1. ordered Mg0.5Cd0.5Te (space group P3m1, #156): GGA-PBEsol bulk modulus 39 GPa
2. lithium magnesium chloride Li2MgCl4 (space group Imma, #74): r²SCAN bulk modulus 32 GPa
3. magnesite (MgCO3) (space group R-3c, #167): GGA-PBEsol bulk modulus 114 GPa [experimental value: bulk modulus = 103 GPa (magnesite, powder, K0' = 4, high-pressure X-ray diffraction)]
4. CsP2ON3 (space group Imma, #74): r²SCAN+rVV10 bulk modulus 102 GPa
5. Sr2SO (space group P4/mmm): GGA-PBEsol bulk modulus 64 GPa
6. L10 CuPd (space group P4/mmm, #123): PET-OMAD-S (machine-learned potential) bulk modulus 168 GPa
7. Nb-Co-Al compound NbCo2Al (space group P4/mmm, #123): r²SCAN bulk modulus 209 GPa
8. zinc blende InP (space group F-43m, #216), (110)-plane biaxial strain: -2%: GGA-PBEsol bulk modulus 74 GPa [experimental value: unstrained InP (F-43m): bulk modulus = 72.5 GPa]
9. LiSr2Ni3 (space group P63/mmc), no spin: r²SCAN bulk modulus 27 GPa
10. chalcopyrite CuGaTe2: PET-OMAD-S (machine-learned potential) bulk modulus 53 GPa [experimental value: bulk modulus = 51.5 GPa (from speeds of sound)]
11. magnesium zinc oxide MgZn2O3 (space group P3m1, #156): LDA bulk modulus 151 GPa
12. ordered Mg0.5Zn0.5Se (space group P6_3mc, #186): GGA-PBEsol bulk modulus 55 GPa
13. cesium yttrium vanadium oxide Cs3YV2O8 (space group P-3m1, #164): r²SCAN+rVV10 bulk modulus 55 GPa
14. Mn-Co-Ni compound Mn3Co2Ni7 (space group P2/m, #10): MACE-MPA-0 (machine-learned potential) bulk modulus 186 GPa
15. Lu3MgAu2In3 (space group P-62m): r²SCAN bulk modulus 81 GPa
16. rubidium bismuth sulfide RbBiS2 (space group R-3m, #166): PET-OMAD-S (machine-learned potential) bulk modulus 40 GPa
17. BaLi (space group Pm-3m): PET-OMAD-S (machine-learned potential) bulk modulus 10 GPa
18. ordered K2Te0.75Se0.25 (space group Pm-3m, #221): GGA-PBEsol bulk modulus 15 GPa
19. ordered Rb0.5K1.5NiC2 (space group P-3m1, #164): r²SCAN+rVV10 bulk modulus 40 GPa
20. KSiO(BO3) (space group P321, #150): r²SCAN bulk modulus 35 GPa
21. MgGeN2 (space group R3m, #160): PET-MAD-S 1.6 (machine-learned potential) bulk modulus 137 GPa
22. La-Ni-Al compound LaNiAl2 (space group Cmcm, #63): r²SCAN bulk modulus 82 GPa
23. barium ruthenium palladium antimonide BaRuPdSb2 (space group P4/nmm, #129): r²SCAN bulk modulus 67 GPa
24. Ca5Mn3Tc8O24 (space group R3): r²SCAN bulk modulus 189 GPa
25. AlB3N4 (space group P-43m, #215): GGA-PBEsol bulk modulus 316 GPa
26. barium mercury selenide BaHgSe2 (space group Pmc2_1, #26): r²SCAN+rVV10 bulk modulus 37 GPa
27. half-Heusler ZrNiGe (space group F-43m, #216): GGA-PBE bulk modulus 138 GPa
28. potassium palladium arsenide KPd2As2 (space group I4/mmm, #139): r²SCAN bulk modulus 29 GPa
29. rock-salt PbSe (space group Fm-3m), at 2 GPa: PET-OMAD-S (machine-learned potential) bulk modulus 57 GPa [experimental value: PbSe (Fm-3m) at ambient pressure: bulk modulus = 54.1 GPa (298 K)]
30. vanadium sulfide V3S2 (space group R32, #155): GGA-PBEsol bulk modulus 167 GPa
31. terbium gold germanide TbAuGe (space group P6_3mc, #186): r²SCAN bulk modulus 102 GPa
32. Lu3ZrRh4 (space group Im-3m): GGA-PBE bulk modulus 133 GPa